Simulation summary

Calculations on I-42d CuAlSe2(101) on P63/mmc MoSe2(0001) with r²SCAN+rVV10 with HSE06 band edges yield a band offset VBM(CuAlSe2) − VBM(MoSe2) of -0.306 eV and a band offset CBM(CuAlSe2) − CBM(MoSe2) of 0.602 eV.

Calculations on Pr2ThS5 [Pnma, orthorhombic] (evaluated at temperature T = 300 K) with DFT (r2SCAN) yield an ω at 50% κph accumulation of 40 cm⁻¹ and an ω at 90% κph accumulation of 98 cm⁻¹.

Calculations on tetragonal calcium titanium oxide perovskite (+1.5% shear, axes [100] and [001]) with HSE06+BSE yield an exciton binding energy (lowest direct state) of 0.492 eV and a BSE refractive index at 589 nm of 2.475. As measured, unstrained CaTiO3 (Pnma) has a refractive index of 2.403 (single crystal, at 589 nm).

With DFT (r2SCAN), we obtain for Ca2VPt7P3 [I-4m2, tetragonal] an atomic volume of 16.8 Å3/atom.